formula, symmetry, case, functional, remark, result, lab value
Li₃CrH₇, Cm, -, r²SCAN, -, formation energy relative to the convex hull 49 meV/atom; E_coh 2.49 eV/atom; mass density 1.55 g/cm^3, -
Ba₂Ag₂ThSe₅, C2/m, -, r2SCAN+rVV10, -, volume per atom 28.5 A^3/atom, -
Rb₂MgMnH₆, P3̄m1, -, r²SCAN, -, maximum sphere-projected spin moment 0.82 Bohr magnetons, -
LaMo₂O₆, P2₁, -, r2SCAN+U, -, mass density 5.64 g/cm^3; signed distance to the hull of all other phases (positive above) 71 meV/atom, -
Sc3Ag3Au2, P-62m, -, r²SCAN, -, E_f -0.50 eV/atom, -
rubidium ozonide (RbO₃), P2₁/c, "(010) facet, 11.3 Å film", HSE, doubtful: this k-mesh is coarse for a metal, surface ionization energy 4.58 eV, -
ferric vanadate (FeVO₄), Imma, -, r2SCAN+U, -, energy separation to the next valence band of the same spin 0.27 eV, -
BaPtH₄, Immm, -, r²SCAN, -, formation energy relative to the convex hull 0.0 meV/atom; E_coh 3.49 eV/atom; mass density 6.54 g/cm^3; ΔE_f with SOC -0.645 eV/atom, -
Ca2MgAg3Sn4, P-4m2, -, r²SCAN, -, ħω_p 4.42 eV; r.m.s. Fermi speed 7.73 ×10⁵ m/s; ρλ 20.5 ×10⁻¹⁶ Ω m²; minimum plasma energy ħω_p 1.87 eV; plasma frequency along the direction where it is highest 5.25 eV; resistivity–mean free path product along the best axis 14.7 ×10⁻¹⁶ Ω m², -
LaSe₂S, Cmcm, -, r2SCAN+rVV10, -, single-crystal elastic constant C11 144 GPa; single-crystal elastic constant C12 15.0 GPa; single-crystal elastic constant C13 67.7 GPa; single-crystal elastic constant C22 65.0 GPa; single-crystal elastic constant C23 14.9 GPa; single-crystal elastic constant C33 144 GPa, -
K₃Ti(O₂)₂F₃, Cmcm, -, r²SCAN, -, volume per atom 15.4 A^3/atom, K3Ti(O2)2F3 (Cmc21): volume = 15.31 Å³/atom (diffraction)
indium vanadate (InVO₄), Cmcm, -, r²SCAN, -, rms atomic displacement of indium per Cartesian direction at 0 K 0.035 Å; rms atomic displacement of vanadium per Cartesian direction at 0 K 0.038 Å; rms atomic displacement of oxygen per Cartesian direction at 0 K 0.059 Å, -
Ag2Ga2Te3Se, C2, -, DD-r2SCANH with spin-orbit coupling, -, calculated band gap 1.19 eV, -
Pbam Bi2Al4O9(010) on R-3m Bi2Te2S(0001), -, -, r2SCAN+rVV10, -, W_sep 0.17 J m⁻²; minimum atom–atom distance between film and substrate 3.45 Å; interface dipole potential 0.02 eV, -
Sn₃As₄, P4̄3m, at 300 K, r2SCAN+rVV10, -, cubic force at classical thermal amplitudes (% of harmonic) 18; Γ_4ph as a percentage of Γ_total for heat-carrying phonons 9; Wigner coherence term as a percentage of total κ_L 1, -
CuAgB₂O₄, C2, -, HSE06+BSE, -, binding energy of the lowest Q = 0 exciton 1.050 eV; E_opt (first bright exciton) 2.495 eV, -
TaNb₄In, C2/m, -, r²SCAN, -, ħω_p 3.98 eV; r.m.s. Fermi speed 3.50 ×10⁵ m/s; ρλ 12.1 ×10⁻¹⁶ Ω m²; minimum plasma energy ħω_p 3.09 eV; plasma frequency along the direction where it is highest 4.73 eV; resistivity–mean free path product along the best axis 8.83 ×10⁻¹⁶ Ω m², -
ZnGa₂Te₂Se₂, P1, -, r2SCAN+rVV10, -, highest phonon frequency ω_max 259 cm-1; zone-center wavenumber ν_LO of the highest longitudinal mode 259 cm-1; DOS-weighted average phonon frequency ω_av 144 cm-1; equivalent Debye temperature for the first phonon frequency moment 276 K; maximum phonon gap 0 cm-1; E_ZPE 26.7 meV/atom, -
KAgPuCl6, P-31c, -, r2SCAN+U, -, K 3p orbital occupancy per atom 6.0; occupied K 3p band center relative to the valence band maximum -12.24 eV; Ag 4d orbital occupancy per atom 9.9; occupied Ag 4d band center relative to the valence band maximum -1.45 eV; Pu 6d orbital occupancy per atom 2.2; Pu 5f orbital occupancy per atom 4.8, -
chalcopyrite BeSiAs₂, -, at 600 K, r²SCAN, -, lattice thermal conductivity 49 W/(m·K); monoisotopic lattice thermal conductivity 49 W/(m·K); lattice thermal conductivity at a grain size of 100 nm 19 W/(m·K); lattice component of thermal diffusivity 24 mm²/s; isochoric volumetric heat capacity 2.07 MJ/(m³ K); heat-capacity-weighted anharmonic phonon linewidth as a percentage of frequency 0.63, -
C₆H₁₅CdN₉O₃, Cc, -, r2SCAN+rVV10, -, formation energy relative to the convex hull 181 meV/atom; E_coh 4.23 eV/atom; mass density 2.07 g/cm^3, -
Ca₂IrSi₃, Fmmm, -, r²SCAN, -, ε_2^inter(0.5 eV) 46; ε_2^inter(0.75 eV) 54; ε_2^inter(1 eV) 22; ε_2^inter(1.25 eV) 16; ε_2^inter(1.5 eV) 13; ε_2^inter(2 eV) 9.9, -
ordered ZnSiAs₀.₅P₁.₅, C2, -, r2SCAN + SOC, -, intrinsic σ/τ at 900 K 0.00096 ×10¹⁸ per Ω m s, -
Ag₂Pb₂S₃, C2/m, on the lattice of Na2Pb2S3, LC-ωPBE, -, lowest zone-centre optic mode frequency (negative when imaginary) -65.05 cm-1, -
ScNi₄Au, F4̄3m, +3.6% uniaxial strain along [111], GGA-PBEsol, -, lowest zone-centre optic mode frequency (negative when imaginary) 104.8 cm-1, -
C₁₆H₁₃NO₃S₂, P2₁, -, HSE, -, calculated E_g (direct) 3.36 eV; calculated electronic band gap E_g with SOC included 3.36 eV, -
RuO2 on InAlP2(001), -, -, r2SCAN with HSE06 band edges, this method failed a lab check: a barrier's change between two contacts on one III–V crystal; this method failed a lab check: a barrier's change between two nitrides or other such compounds on Si or Ge, n-SBH 1.41 eV; p-SBH 0.821 eV, -
PrAu2In4, Pnma, -, r²SCAN, -, partial DOS of Pr 5d states at E_F per eV and Pr atom 0.59; partial DOS of Au 5d states at E_F per eV and Au atom 0.059; partial DOS of In 5s states at E_F per eV and In atom 0.063; partial DOS of In 5p states at E_F per eV and In atom 0.21, -
AuCrS4, P2/m, at 600 K, r²SCAN, -, median speed of the phonons responsible for heat conduction along the hardest heat-flow direction 1.5 km s⁻¹; median lifetime of heat-carrying phonons along the direction of lowest thermal conductivity 12 ps, -
NaLaP₄O₁₂, P2₁/c, -, HSE, -, calculated E_g (direct) 7.73 eV; calculated electronic band gap E_g with SOC included 7.63 eV, -
GdI₄, C2/m, -, r2SCAN+rVV10, -, magnitude of the Gd spin magnetic moment with spin-orbit coupling 6.98 Bohr magnetons, -
Cu₂GaS₃, Cc, -, r²SCAN, -, volume per atom 18.2 A^3/atom, -